Computed values

Task: estimate the r²SCAN result for Heusler InNi₂Mg.
Answer: density 7.44 g/cc, atomisation energy per atom 3.54 eV per atom and density of states at the Fermi level 0.57 per eV per atom

Q: What does PBEsol give for delafossite silver indium oxide ((0001) in-plane biaxial strain of +1.2%) (remark: doubtful: the gap is so narrow that the bands may be inverted)?
A: The conduction-band effective mass is 0.30 mₑ.

Q: What does PBE give for GaInNAs (space group Pmm2)?
A: The electronic density of states near the Fermi level (within about 0.2 eV) is 0.235 states/eV per atom and the Fermi-surface average of vF is 5.147 10⁵ m/s.

Q: What does PBEsol with the coupling to phonons give for Th2TlSb (space group R-3m)?
A: The electronic heat capacity coefficient γel is 3.56 mJ/(mol K²).

Task: estimate the PBEsol result for AuKPo (space group Pmma).
Answer: total magnetic moment per atom 0.0 μ_B/atom

Q: What does HSE06 give for thallium radium lanthanum fluoride (TlRaLaF₆) (space group I4mm)?
A: The theoretical minimum direct energy gap is 5.53 eV.

Q: What does r2SCAN+rVV10 give for Tl₂RbBSe₃ (space group P2₁/m)?
A: The maximum Brillouin figure of merit n⁷p²/(ρv) is 5054.2 10⁻⁹ m² s/kg, the mean refractive index change per unit pressure is 90.31 10⁻³ per GPa and the maximum acousto-optic figure of merit M2 for longitudinal waves is 369.9 10⁻¹⁵ s³/kg.

Task: estimate the r2SCAN+rVV10 result for full-Heusler TlNa₂Sb.
Answer: total magnetic moment per atom 0.0 μ_B/atom

Task: estimate the r²SCAN result for lithium fluoride (LiF) (space group P6₃/mmc).
Answer: density 2.31 g/cc, energy relative to competing phases 25 meV atom⁻¹ and atomisation energy per atom 4.37 eV per atom
Measurements on LiF (Fm-3m) find a cohesive energy of 204 kcal/mol (six-coordinate structure). Measurements on LiF (rock-salt, Fm-3m) find a density of 2.6 g/cm³.

Task: estimate the r²SCAN result for NaCeO2 (space group I41/amd).
Answer: density 5.18 g/cc, energy relative to competing phases -25 meV atom⁻¹ and atomisation energy per atom 5.58 eV per atom

Q: What does r2SCAN+D4 give for Bi₂Ge₂TeSe₂S₂ (space group P3̄m1)?
A: The theoretical band gap Eg is 1.0 eV.

Q: What does PBEsol give for Li₂MgIn intermetallic (space group Fm3̄m)?
A: The bulk modulus K is 33 GPa.

Q: What does PBE give for vanadyl arsenate (VO(AsO₄)) (space group P4/n)?
A: The density is 3.31 g/cc, the energy relative to competing phases is 5 meV atom⁻¹ and the atomisation energy per atom is 5.12 eV per atom.

Q: What does SCAN give for cadmium mercury zinc telluride (CdHgZnTe₃) (space group P3m1)?
A: The harmonic mean of the directional hole effective masses is 0.081 mₑ.

Q: What does r²SCAN give for NaClF₂ (space group R3̄m)?
A: The theoretical band gap Eg is 2.8 eV.

Q: What does r²SCAN give for calcium iridium phosphide (CaIr₂P₂) (space group P3₁21)?
A: The density is 9.07 g/cc.

Task: estimate the GLLB-SC result for strontium mercury oxide (SrHgO₂) (space group R3̄m).
Answer: theoretical smallest valence-to-conduction band gap at the same k-point 5.197 eV

Q: What does r2SCAN+rVV10 give for calcium pyroniobate (Ca₂Nb₂O₇) (space group P2₁)?
A: The formation energy per atom is -3.2 eV per atom.
In the lab, it shows a formation enthalpy of -3346 kJ/mol, or -3.153 eV/atom (298.15 K).

Q: What does r²SCAN give for scandium indium aluminum nitride (Sc₃InAl₂N₆) (space group C2) (uniaxially strained by -3% along [001], zero transverse strain)?
A: The harmonic mean of the directional hole effective masses is 0.537 mₑ, the strain energy is 14.41 meV atom⁻¹ and the applied uniaxial stress (σ > 0 for tension) is -14.60 GPa.

Q: What does PET-MAD, anharmonic (SCPH), at 300 K, on a structure that the potential relaxed and DFT didn't give for elpasolite K2NaScF6 (space group Fm-3m) (temperature: 300)?
A: The volume at 300 K from SCPH with a machine-learned potential is 15.35 Å³/atom.
Experimentally, it has a volume of 15.20 Å³/atom (diffraction).

Q: What does LDA give for RhCuAl intermetallic (space group F4̄3m)?
A: The electronic density of states near the Fermi level (within about 0.2 eV) is 0.433 states/eV per atom, the Fermi-surface average of vF is 5.906 10⁵ m/s, the VRH shear modulus G is 7.34 GPa, the modulus of elasticity (Hill average) is 21.70 GPa, the C11 is 174.1 GPa and the C12 is 157.9 GPa.

Q: What does PBEsol give for SrGaGeH (space group P3m1) (+1.5% biaxial strain in the (0001) plane)?
A: The volume is 19 Å³/atom.

Task: estimate the PBE result for rock-salt LiCl (space group Fm-3m) (at 7.5 GPa).
Answer: bulk modulus K 61 GPa
Measurements on LiCl (rocksalt, Fm-3m) at ambient pressure find a bulk modulus of 29.8 GPa (298 K, isothermal, from compiled compressibilities).

Task: estimate the r2SCAN+U result for Cs₃NiO₆ (space group C2) (remark: the magnetic order is undecided).
Answer: largest site-resolved magnetic moment 0.80 μB, μ0M 0.14 T and energy gain of the FM state over the most stable alternative spin configuration 1 meV per magnetic atom

Q: What does BLYP give for Ta₂RuPt intermetallic (space group I4/mmm)?
A: The volume is 17 Å³/atom.

Task: estimate the optB88-vdW result for 3C-carborundum (space group F4̄3m) (-0.8% strain applied along the [110] axis).
Answer: conduction-band effective mass 0.30 mₑ
When unstrained SiC (3C, F-43m) is measured, the electron mass is 0.32 m_e (conductivity).

Q: What does r²SCAN give for Ba₂LaNi intermetallic (space group P3̄m1)?
A: The formation energy per atom is -0.1 eV per atom.

Q: What does GW (G₀W₀@HSE06) give for La(SeO4)Br (space group Pc) (start: HSE06)?
A: The theoretical band gap Eg is 5.8 eV.

Q: What does HSE06 give for La₄N₂S₃ (space group Pnnm)?
A: The theoretical minimum direct energy gap is 2.54 eV, the density is 5.26 g/cc and the energy relative to competing phases is -53 meV atom⁻¹.

Task: estimate the r²SCAN result for scandium iridium hydride (ScIrH) (space group P4/mmm).
Answer: formation energy per atom -0.8 eV per atom

Q: What does PBEsol give for lanthanum titanium aluminum oxide (La₃Ti₂AlO₉) (space group P4/mmm)?
A: The theoretical band gap Eg is 0.0 eV.

Task: estimate the PBEsol result for Pt2Si (space group I4/mmm) (at 1.5 GPa).
Answer: theoretical band gap Eg 0.0 eV